First-principles data

| Crystal | Space group | System | Theory | Pourbaix decomposition energy at pH 7 and 1.23 V [eV/atom] | Dissolved plus gaseous atom fraction on an O- and H-free basis (pH = 7, E = 1.23 V) [%] | Volume of oxygen-bearing solid decomposition products relative to the original volume at 1.23 V and pH 7 |
|---|---|---|---|---|---|---|
| monoclinic TiGe$_6$NbMoF$_{24}$ | C2/c, no. 15 | pH: 7 | a Pourbaix diagram (r2SCAN+U+rVV10, with tabulated energies of ions and oxides) | 1.11 | 94 | 0.1 |